Calculated properties

| crystal | space group | system | functional | remark | result | experiment |
|---|---|---|---|---|---|---|
| Be3Y2Si6O18 | P6/mcc | - | r²SCAN | - | high-frequency dielectric constant 2.51; min. optical phonon freq. (Γ point) 71 cm-1; ω_max(Γ) with LO–TO splitting 1231 cm-1 | - |
| Bi3K3O8 | P-3 | - | r2SCAN+D3 | - | enthalpy of formation -1.25 eV/atom | - |
| rutile GeO2 | P42/mnm | -1.2% uniaxial strain along [001] | GGA-PBEsol | - | lowest zone-center optical phonon frequency (negative if imaginary) 146.9 cm-1; average ε_∞ 4.345; mean long-wavelength refractive index 2.084 | unstrained GeO2 (P42/mnm): electronic permittivity = 4.1 (in the basal plane); unstrained GeO2 (crystalline, 6-coordinated Ge, P42/mnm): refractive index = 2.016 (at 589 nm, mean over crystal directions if anisotropic) |
| K2P2S6 | Immm | - | HSE | - | calculated minimum direct band gap 2.65 eV | - |
| Au3CsS2 | P-3m1 | - | GGA-PBEsol | - | compression modulus 12 GPa | - |
| Pd3Y2Te3 | Cc | - | r2SCAN+rVV10 | - | G 31 GPa; elastic modulus (E) 81 GPa | - |
| PdHfGe | P-62m | - | r²SCAN | - | enthalpy of formation -0.82 eV/atom | - |
| PbCdYb2 | P4/mmm | - | r²SCAN | - | atomic volume 27.3 A^3/atom | - |
| rock-salt calcium sulfide | - | - | GGA-PBE | - | enthalpy of formation -2.17 eV/atom | formation enthalpy = -482 kJ/mol (cubic) |
| MnLaO4 | I41/amd | - | r2SCAN+U | - | volumetric mass density 4.78 g/cc; energy above the convex hull of competing phases 70 meV atom⁻¹ | - |
| rock-salt ZrC | Fm-3m | +1.5% biaxial strain in the (001) plane | r²SCAN | doubtful | bare c-axis plasma frequency ω_p,c 3.183 eV | - |
| La2AsO2 | Cmce | - | r²SCAN | - | enthalpy of formation -2.96 eV/atom | - |
| tetragonal diplatinum silicide | - | (001) biaxial strain, ε_∥ = +3%, ε_⊥ = 0 | revPBE | - | lowest zone-center optical phonon frequency (negative if imaginary) 116.0 cm-1 | - |
| Zn2MgSSe2 | I-4m2 | - | PET-OMAD-S (machine-learned potential) | - | atomic volume 22.4 A^3/atom | - |
| GeSi4O10 | P4/mcc | - | r²SCAN | - | total magnetic moment per atom 0.00 Bohr magnetons per atom | - |
| V2CrO5 | Cc | - | r2SCAN+U | - | volumetric mass density 4.78 g/cc | - |
| HfSiC2 | P3m1 | - | GGA-PBE | - | calculated bandgap energy 1.28 eV | - |
| beta-HgS | F-43m | - | LDA | - | atomic volume 24.6 A^3/atom | volume = 25.05 Å³/atom (diffraction) |
| zinc-blende aluminum arsenide | - | (110) biaxial strain, ε_∥ = -2.4%, ε_⊥ = 0 | PBE+D4 | - | calculated direct band gap 2.297 eV | unstrained AlAs (zincblende, F-43m): smallest direct gap = 2.95 eV (300 K) |
| Fe7As | Im-3m | double counting: fixed, kelvin: 600 | PBEsol+DMFT at 600 K with a fixed double counting | - | magnetic-ion PDOS normalized to the total DOS at the poorer DMFT gap edge (0 when the gap is absent or determined by a wide band) 0.0 % | - |
| CuAu-ordered GaInP2 | - | (001)-plane biaxial strain: -1% | GGA-PBEsol | - | single-crystal elastic constant C13 58.74 GPa; single-crystal elastic constant C33 120.6 GPa; single-crystal elastic constant C44 52.07 GPa; strain-induced change in total energy 1.608 meV atom⁻¹; direction-averaged in-plane stress σ_ip (positive for tension) -1.130 GPa; Poisson's ratio (Hill) 0.280 | - |
| AlGa2In2As5 | R3m | (0001)-plane biaxial strain: +3% | GGA-PBEsol | - | atomic volume 26.0 A^3/atom | - |
| Pt2Li3BC | P-6m2 | - | r2SCAN+rVV10 | - | atomic volume 10.9 A^3/atom | - |
| Ir3Sc2Th5 | P4/mbm | - | r²SCAN | - | total magnetic moment per atom 0.00 Bohr magnetons per atom | - |
| ScHg2NaO4 | P2/m | - | HSE | - | calculated minimum direct band gap 3.82 eV | - |
| Ga4SiP2S | I-4 | - | r²SCAN | - | high-frequency dielectric constant 9.74; min. optical phonon freq. (Γ point) 97 cm-1; ω_max(Γ) with LO–TO splitting 421 cm-1 | - |
| Na5Ge4Cl | P-42m | - | GGA-PBE | - | atomic volume 28.3 A^3/atom | - |
| Pd3CrZr2 | P-3m1 | - | GGA-PBE | - | volumetric mass density 8.72 g/cc; energy above the convex hull of competing phases 162 meV atom⁻¹; cohesive energy 5.06 eV/atom; electronic density of states at the Fermi level N(E_F) 0.70 per eV per atom | - |
| cubic perovskite cesium cadmium bromide | Pm-3m | - | r2SCAN+rVV10 | - | volumetric mass density 4.86 g/cc; energy above the convex hull of competing phases 18 meV atom⁻¹; cohesive energy 2.79 eV/atom | CsCdBr3 (hexagonal, P63/mmc): density = 4.77 g/cm³ |
| lanthanum oxycarbonate (La2O2(CO3)) | Ama2 | - | GGA-PBE | - | atomic volume 14.6 A^3/atom | - |
| Sr3RuC4N4 | P1 | - | r2SCAN+rVV10 | - | energy above the convex hull of competing phases 135 meV atom⁻¹ | - |
| ZnKSb | P-6m2 | (0001)-plane biaxial strain: +3% | GGA-PBEsol | - | lowest zone-center optical phonon frequency (negative if imaginary) 78.40 cm-1 | - |